Li2SnTe3 [C2/m] by r2SCAN+rVV10 => shear modulus 19 GPa, Young's modulus 46 GPa
Mn2CrSbO6 [P2_1/c] by r2SCAN+U => shear modulus 94 GPa, Young's modulus 243 GPa
La4GeSeS2 [P2/m] by r2SCAN+rVV10 => shear modulus 42.3 GPa, Young's modulus 107 GPa, Poisson ratio 0.26, density 5.84 g/cm³, hydrostatic bulk modulus 75.1 GPa, universal anisotropy index 1.5
HfNbIr6 [P4/mmm] by r2SCAN => shear modulus 199 GPa, Young's modulus 494 GPa, Poisson ratio 0.24, density 19.6 g/cm³, hydrostatic bulk modulus 320 GPa, universal anisotropy index 0.37
Mg2CoF6 [R3] by r2SCAN+U => shear modulus 35.7 GPa, Young's modulus 90.9 GPa, Poisson ratio 0.27, density 3.42 g/cm³, hydrostatic bulk modulus 66.9 GPa, universal anisotropy index 0.09
hexagonal BN by r2SCAN+rVV10 => shear modulus 100 GPa, Young's modulus 245 GPa, Poisson ratio 0.22, density 2.33 g/cm³, hydrostatic bulk modulus 35.1 GPa, universal anisotropy index 72; vs experiment: Young's modulus = 35 GPa (hexagonal, ceramic, hot-pressed, perpendicular to pressing direction), Poisson's ratio = 0.1 (hexagonal, ceramic, hot isostatically pressed, porosity up to 2%), density = 2.26 g/cm³ (hexagonal, polycrystal, pyrolytic BN, zero porosity), bulk modulus = 25.6 GPa (hexagonal layered, AA' stacking); BN (cubic, F-43m): shear modulus = 405 GPa (polycrystal, 298 K)
B2 ZrRu [Pm-3m] by r2SCAN => shear modulus 88.6 GPa, Young's modulus 231 GPa, Poisson ratio 0.30, density 9.22 g/cm³, hydrostatic bulk modulus 193 GPa, universal anisotropy index 0.45
Ba3Nb4O12 [Im-3m] by r2SCAN => shear modulus 115 GPa, Young's modulus 287 GPa
Sm-type Tb by r2SCAN => shear modulus 26.5 GPa, Young's modulus 64.8 GPa, Poisson ratio 0.23, density 8.11 g/cm³, hydrostatic bulk modulus 39.4 GPa, universal anisotropy index 0.25; vs experiment: Tb (P63/mmc): Young's modulus = 55.7 GPa (300 K), Poisson's ratio = 0.26 (polycrystal, 298 K), bulk modulus = 40.7 GPa; Tb (hcp, P63/mmc): shear modulus = 22.1 GPa, density = 8.229 g/cm³ (298 K)
RbVO(P2O7) [P2_1/c] by r2SCAN => shear modulus 17.7 GPa, Young's modulus 43.6 GPa, Poisson ratio 0.24, density 3.06 g/cm³, hydrostatic bulk modulus 20.8 GPa, universal anisotropy index 5.0
hexagonal ZnS by r2SCAN => shear modulus 35 GPa, Young's modulus 92 GPa; vs experiment: shear modulus = 33.3 GPa (single crystal), Young's modulus = 87.3 GPa (single crystal)
Bi2NiMnO6 [R3] by r2SCAN+U => shear modulus 63 GPa, Young's modulus 162 GPa
BiNiSe [Pmn2_1] by r2SCAN => shear modulus 39.9 GPa, Young's modulus 103 GPa, Poisson ratio 0.29, density 9.22 g/cm³, hydrostatic bulk modulus 81.7 GPa, universal anisotropy index 0.09
CrPd6Au [P4/mmm] by r2SCAN => shear modulus 52.3 GPa, Young's modulus 142 GPa, Poisson ratio 0.36, density 12.2 g/cm³, hydrostatic bulk modulus 173 GPa, universal anisotropy index 1.1
YAlF6 [Fm-3m] by r2SCAN => shear modulus 43.9 GPa, Young's modulus 115 GPa, Poisson ratio 0.31, density 3.04 g/cm³, hydrostatic bulk modulus 100 GPa, universal anisotropy index 4.8
MgAs2 [I4_122] by r2SCAN => shear modulus 20.4 GPa, Young's modulus 52.8 GPa, Poisson ratio 0.29, density 3.98 g/cm³, hydrostatic bulk modulus 42.0 GPa, universal anisotropy index 2.1
SrAu5 [P6/mmm] by r2SCAN => shear modulus 25.6 GPa, Young's modulus 71.0 GPa, Poisson ratio 0.39, density 13.9 g/cm³, hydrostatic bulk modulus 101 GPa, universal anisotropy index 0.22
TaV2Sn [P4/mmm] by r2SCAN => shear modulus 80.4 GPa, Young's modulus 199 GPa, Poisson ratio 0.24, density 9.90 g/cm³, hydrostatic bulk modulus 127 GPa, universal anisotropy index 0.23
ScWTc2 [Fm-3m] by r2SCAN => shear modulus 91 GPa, Young's modulus 240 GPa
Th3MnSi5 [Imma] by r2SCAN => shear modulus 63 GPa, Young's modulus 158 GPa
chalcopyrite BeSiAs2 [I-42d] by r2SCAN => shear modulus 64 GPa, Young's modulus 153 GPa
Mg2Ag3Al2 [C2/m] by r2SCAN => shear modulus 29.4 GPa, Young's modulus 78.2 GPa, Poisson ratio 0.33, density 5.80 g/cm³, hydrostatic bulk modulus 76.6 GPa, universal anisotropy index 1.3
Y5InSn2 [I4/mcm] by r2SCAN => shear modulus 37.9 GPa, Young's modulus 93.3 GPa, Poisson ratio 0.23, density 5.70 g/cm³, hydrostatic bulk modulus 57.2 GPa, universal anisotropy index 0.77
NbWRhIr [I-4m2] by r2SCAN => shear modulus 134 GPa, Young's modulus 350 GPa, Poisson ratio 0.30, density 15.6 g/cm³, hydrostatic bulk modulus 295 GPa, universal anisotropy index 1.3